DFT results

Compound, Space group, System, Functional, Remark, Result, measured
CsPb2PdBr8, P-1, -, HSE06, -, maximum absolute local magnetic moment on Pd (atomic-sphere integration) 0.50 Bohr magnetons; maximum absolute local magnetic moment on Br (atomic-sphere integration) 0.14 Bohr magnetons, -
CaPdPt2O6, Cmmm, -, r²SCAN, -, shear modulus 69.6 GPa; Young's modulus 187 GPa; Poisson's ratio σ 0.35; mass per unit volume 8.89 g/cc; bulk modulus B 201 GPa; universal anisotropy index A^U 0.92, -
La6WO12, R-3, lanthanum interstitial (La_i), DD-RSH-CAM, -, (3+/2+) triple donor level above the valence band 3.55 eV; (3+/2+) triple donor level below the conduction band 2.13 eV, -
CoP2, P21/c, -, HSE06 + SOC, -, intrinsic Seebeck coefficient at 600 K with DOS scattering 578 uV/K; intrinsic Seebeck coefficient at 900 K with DOS scattering 353 uV/K, -
Ca3Fe4V6O24, P-1, -, r2SCAN+U, -, average Bader volume of Ca 12.7 Å³; average Bader volume of Fe 7.7 Å³; average Bader volume of V 7.5 Å³; average Bader volume of O 15.6 Å³, -
NbNiTe5, Cmcm, p-type transport, HSE06 + SOC, -, thermopower at room temperature for a doping level of 1e+18 cm⁻³ 1 uV/K; thermopower at room temperature for a doping level of 1e+19 cm⁻³ 1 uV/K; thermopower at room temperature for a doping level of 1e+20 cm⁻³ 1 uV/K; thermopower at room temperature for a doping level of 1e+21 cm⁻³ -1 uV/K, -
Fr2NiH4, I4/mmm, at a pressure of 1.5 GPa, HSE06, -, a-axis length 6.104 Å; unit cell dimension c 8.363 Å; mass per unit volume 5.422 g/cc; mean nearest-neighbour distance 1.970 Å; shortest center-to-vertex distance in the Fr coordination polyhedron 3.070 Å; largest Fr–ligand distance in the first coordination shell 3.070 Å, -
Sc4MgCu, P4/mmm, -, r²SCAN, -, absolute value of eQV_zz/h at the copper nucleus 2.21 MHz; highest Cu NQR frequency 1.11 MHz, -
CuAl2S4, Fd-3m, -, r²SCAN, -, ratio of absorption cross-section to particle volume for a small sphere suspended in water at wavelengths of 400 to 700 nm 3.2 μm²/μm³; ratio of absorption cross-section to particle volume for a small sphere suspended in water at wavelengths of 700 to 1350 nm 29 μm²/μm³, -
Sr5Ag2Bi5, C2/m, -, r2SCAN+rVV10, -, partial DOS of Sr 4d states at EF per eV and Sr atom 0.24; partial DOS of Ag 4d states at EF per eV and Ag atom 0.036; partial DOS of Bi 6s states at EF per eV and Bi atom 0.012; partial DOS of Bi 6p states at EF per eV and Bi atom 0.51, -
CdBe2Se3, Fdd2, "interstitial Be, in the growth that favours it most", r2SCAN with HSE06 band edges, -, defect formation energy at mid-gap 2.74 eV, -
TiNbN2(001) surface, P4/mmm, "top layer TiN, then NbN and, on the other side, top layer NbN, then TiN", r²SCAN, -, avg. surface energy γs 1.44 J/m^2; directionally averaged mean tensile surface stress f 5.3 N/m, -
Cs2Ce2HfSe6, C2/m, -, r2SCAN+rVV10, -, average Bader charge of Cs 0.80 e; average Bader charge of Ce 1.80 e; average Bader charge of Hf 2.14 e; average Bader charge of Se -1.22 e, -
Sr2MnScO6, Fm-3m, -, r2SCAN+U, -, real dielectric function ε1(633 nm) 3.5; imaginary permittivity ε″ at 633 nm 0.13, -
Ba2SnTe2S2, P21/m, -, r2SCAN+rVV10 and r2SCAN, -, vibrational frequency with the highest IR intensity 326 cm⁻¹; absolute infrared intensity of the most intense band 254 km/mol; total infrared intensity 1501 km/mol; max. polar LO freq. 359 cm⁻¹, -
TiTaMo, C2/m, -, r²SCAN, -, bulk modulus B0 190 GPa, -
Ag9ZnIn2, P4/mmm, -, r²SCAN, -, imaginary dielectric function ε2 (interband only) at 0.5 eV 71; imaginary dielectric function ε2 (interband only) at 0.75 eV 35; imaginary dielectric function ε2 (interband only) at 1 eV 15; imaginary dielectric function ε2 (interband only) at 1.25 eV 11; imaginary dielectric function ε2 (interband only) at 1.5 eV 13; imaginary dielectric function ε2 (interband only) at 2 eV 6.3, -
PtSeTe on PtTe2, -, -, r2SCAN+rVV10 with HSE06 band edges, this method failed a lab check: barrier for holes, hole barrier from PtTe2 into PtSeTe 0.291 eV, -
Zr2Fe5AlB2, Pbam, -, r²SCAN, -, magnetic moment 0.00 μB per atom, -
TaNi4Ga(100) surface, C2/m, 6.4 Å thick layer, r²SCAN, -, vacuum work function 4.79 eV, -
Lu3RuGa2Zn3, P-62m, on the lattice of Sc3RuGa2Zn3, PET-OMat-S (machine-learned potential), -, bulk modulus B0 111 GPa, -
Be4Si2O7(OH)2, Cmc21, -, PBE, -, average volume per atom 9.2 Å3/atom, volume = 8.94 Å³/atom (diffraction)
NiP2O6(001) surface, C2/c, "top layer a half-occupied layer of O, then a half-occupied layer of Ni, P, O, a half-occupied layer of O and O", r2SCAN+U, -, height of occupied surface states above the valence-band maximum (VBM) 0.62 eV; depth of empty surface states below the conduction band minimum 1.86 eV; azimuthally averaged tensile surface stress 0.0 N/m, -
Mo2NiSi2, P4/mbm, -, PBEsol, doubtful, ρ(300 K) 88.2 uOhm cm, -